wurtzite SiC, biaxially strained by +1% in the (10-10) plane | GFN1-xTB (tight binding) | V/N 11 Å3/atom [expt.: unstrained SiC (P63mc): volume 10.34 Å³/atom (diffraction)]
CsCo2O4 (I-4) | r²SCAN+U | mass density 3.83 g/cm3 | energy above the lowest-energy combination of other phases 138 meV per atom
Mg2 Si1 (P-62m) | DFT (r2SCAN) | V/N 19 Å3/atom [expt.: Mg2 Si1 (Fm-3m): volume 21.34 Å³/atom (diffraction)]
I1 In1 Se1 (R3m) | DFT (r2SCAN) | magnetization M 0.0 μ_B/atom